First-principles data

When triclinic Ti<sub>5</sub>O<sub>9</sub> [P1] is calculated with r2SCAN+U, the atomic volume is 11 Å³ per atom. Experiment gives it a volume of 10.55 Å³/atom (diffraction).
We ran r²SCAN on orthorhombic Y<sub>2</sub>PdAu [Amm2] and found that its Pd-site V<sub>zz</sub> is -6.31 ×10²¹ V/m², its η<sub>Q</sub>(Pd) is 0.17, its abs(C<sub>Q</sub>) for Pd is 101 MHz and its position of the highest-frequency peak in the palladium NQR spectrum is 30.0 MHz.
We ran r²SCAN on tetragonal Hf<sub>3</sub>MnFe<sub>2</sub> [P4/mmm] and found that its maximum ρλ over the transport axes is 47.6 ×10⁻¹⁶ Ω m².
We ran r2SCAN+rVV10 with HSE06 band edges on Se on P's site in SrPTe3 [P21/c] (remark: further charges may be stable) and found that its ZPL (h⁺ capture at q = -1) is 1.04 eV, its relaxation energy E<sub>rel</sub> (hole capture, initial charge -1) is 0.44 eV, its mean energy of the phonons coupled to hole capture by a centre of charge -1 is 13 meV, its classical barrier for nonradiative hole capture in charge state -1 is 0.20 eV, its photoluminescence peak energy for radiative recombination of a valence-band hole with the defect in charge state -1 is 0.60 eV and its PL band width W(300 K) for hole capture by the -1 state is 0.36 eV.
When tetragonal Mg<sub>2</sub>FeF<sub>6</sub> [P4<sub>2</sub>/mnm] is calculated with r2SCAN+U, the G is 45.5 GPa, the Young's modulus E is 120 GPa, the Poisson ratio (ν) is 0.31, the calculated density is 3.56 g/cm^3, the bulk modulus B is 107 GPa and the elastic anisotropy (universal index) is 1.4.
We ran r2SCAN+rVV10 on monoclinic KGaSe<sub>2</sub> [C2/c] and found that its n(K 3p) per atom summed over filled states is 6.0, its band center ε_3p − E<sub>VBM</sub> of occupied K states is -13.29 eV, its n(Ga 4s) per atom summed over filled states is 1.0, its band center ε_4s − E<sub>VBM</sub> of occupied Ga states is -6.79 eV, its n(Ga 4p) per atom summed over filled states is 1.8 and its n(Se 4p) per atom summed over filled states is 4.7.
We ran HSE06 + SOC on electrons as charge carriers in trigonal CaCd<sub>2</sub>P<sub>2</sub> [P-3m1] and found that its absolute Seebeck coefficient S(T = 600 K) at doping level N = 1e+18 cm⁻³ is -371 μV K⁻¹, its absolute Seebeck coefficient S(T = 600 K) at doping level N = 1e+19 cm⁻³ is -205 μV K⁻¹, its absolute Seebeck coefficient S(T = 600 K) at doping level N = 1e+20 cm⁻³ is -158 μV K⁻¹ and its absolute Seebeck coefficient S(T = 600 K) at doping level N = 1e+21 cm⁻³ is -85 μV K⁻¹.
We ran r²SCAN on tetragonal Cr<sub>2</sub>MnPd<sub>9</sub> [P4/mmm] and found that its mean atoms-in-molecules (AIM) charge on Cr is 1.02 e, its mean atoms-in-molecules (AIM) charge on Mn is 0.99 e and its mean atoms-in-molecules (AIM) charge on Pd is -0.34 e.
We ran HSE06 on orthorhombic ordered Mg<sub>0.4</sub>Cd<sub>0.2</sub>Zn<sub>0.4</sub>Se [Imm2] and found that its calculated lowest direct bandgap is 2.47 eV and its calculated E<sub>g</sub>^SOC is 2.41 eV.
We ran TM on trigonal ordered WReSe<sub>2.5</sub>Te<sub>1.5</sub> [P3m1] and found that its magnetic moment per atom is 0.1 μB/atom.
We ran r²SCAN on monoclinic BaSc<sub>2</sub>O<sub>4</sub> [C2/c] and found that its G is 65.9 GPa, its Young's modulus E is 169 GPa, its Poisson ratio (ν) is 0.28, its calculated density is 4.94 g/cm^3, its bulk modulus B is 128 GPa and its elastic anisotropy (universal index) is 0.59.
We ran r2SCAN and r2SCAN+rVV10 on orthorhombic Ba<sub>2</sub>CaBi<sub>2</sub> [Cmc2<sub>1</sub>] and found that its maximum Pockels coefficient r<sub>max</sub> is 4.28 pm/V, its maximum electro-optic figure of merit n³r is 102 pm/V and its largest n³r divided by the dielectric constant along the field is 6.71 pm/V.
When monoclinic LaAuGa<sub>4</sub> [P2<sub>1</sub>/m] is calculated with r²SCAN, the optical reflectivity R at 450 nm is 61 %, the optical reflectivity R at 550 nm is 65 %, the optical reflectivity R at 633 nm is 66 % and the optical reflectivity R at 650 nm is 66 %.
We ran PBEsol on tetragonal Ag<sub>2</sub>ScBSe<sub>4</sub> [I-4] and found that its electron effective mass m* is 1.08 mₑ.
When Zn<sub>Pd</sub>[0] in monoclinic SrPd<sub>2</sub>Zn [C2/m] (simulation box of 36 atoms) is calculated with vdW-DF2, the density of states within about 0.4 eV of the Fermi energy is 0.350 states/eV per atom.
When cubic LiRhO<sub>2</sub> [Fd-3m] is calculated with HSE06, the E<sub>f</sub> is -1.4 eV per atom.
We ran r2SCAN+U on monoclinic CuRu<sub>2</sub>O<sub>6</sub> [C2] and found that its D(E<sub>F</sub>) is 0.16 per eV per atom.
We ran HSE06 on trigonal germanium(IV) oxide [P-31m] and found that its calculated lowest direct bandgap is 3.21 eV, its calculated density is 6.37 g/cm^3 and its formation energy with respect to competing phases is 128 meV/atom. In experiments on GeO2 (amorphous), the density is 3600 kg/m³, or 3.6 g/cm³. In experiments on GeO2 (rutile, P42/mnm), the band gap is 4.68 eV (10 K, optical absorption).
When Co2PdPt8 [C2/m] is calculated with r²SCAN, the magnetisation μ<sub>0M</sub> is 0.48 T and the spin polarization P at the Fermi energy is -24 %.
When rhombohedral LaMg<sub>3</sub>Cu<sub>8</sub> [R3m] is calculated with r²SCAN, the interband part of Im ε(ω) at a photon energy of 3 eV is 11 and the interband part of Im ε(ω) at a photon energy of 5 eV is 5.4.
We ran r²SCAN on orthorhombic ScPtGa [Pnma] and found that its G is 38 GPa and its Young's modulus E is 103 GPa.
When tetragonal Ag<sub>2</sub>ZnIn [P4mm] is calculated with r²SCAN, the optical reflectivity R at 450 nm is 73 %, the optical reflectivity R at 550 nm is 73 %, the optical reflectivity R at 633 nm is 74 % and the optical reflectivity R at 650 nm is 74 %.
We ran r2SCAN with HSE06 band edges on W<sub>Sc</sub> in monoclinic ScWN<sub>3</sub> [P2<sub>1</sub>/m] and found that its number of unpaired spins in charge state +3 is 0.00, its number of unpaired spins in charge state +2 is 1, its number of unpaired spins in charge state +1 is 2 and its number of unpaired spins in charge state -1 is 0.00.
When Cu<sub>Hf</sub> in amorphous Al<sub>2</sub>HfO<sub>5</sub> (arithmetic mean over sites) is calculated with HSE06 (remark: this method missed its lab check; a learned potential made the glass; often inside a band), the -2 → -3 charge transition level above the valence band top, atoms fixed in the relaxed structure of charge state -2 is 5.89 eV and the vertical trap depth below the conduction band edge for q = -2 → -3 is -0.16 eV.